Simulation summary

At the PBEsol+DMFT level, PdCoO$_{2}$ delafossite (at 7.5 GPa) shows an electronic heat capacity coefficient γ of 1.276 mJ/(mol K²). Experiment gives PdCoO2 (R-3m) at ambient pressure a Sommerfeld coefficient of 1.28 mJ/(mol K²). At the PBEsol+DMFT level, MoZrTiSe$_{6}$ (molybdenum zirconium titanium selenide) (Cm, no. 8) shows an electronic heat capacity coefficient γ of 18.891 mJ/(mol K²). According to PBEsol+DMFT, SrNiZnGe$_{2}$ (strontium nickel zinc germanide) (F222, no. 22) has an electronic heat capacity coefficient γ of 5.540 mJ/(mol K²). At the PBEsol+DMFT level, 3R-NbS$_{2}$ (+4.5% shear strain between [11-20] and [0001]) shows an electronic heat capacity coefficient γ of 7.482 mJ/(mol K²). Experiment gives unstrained NbS2 (phase not stated) a Sommerfeld coefficient of 10.71 mJ/(mol K²).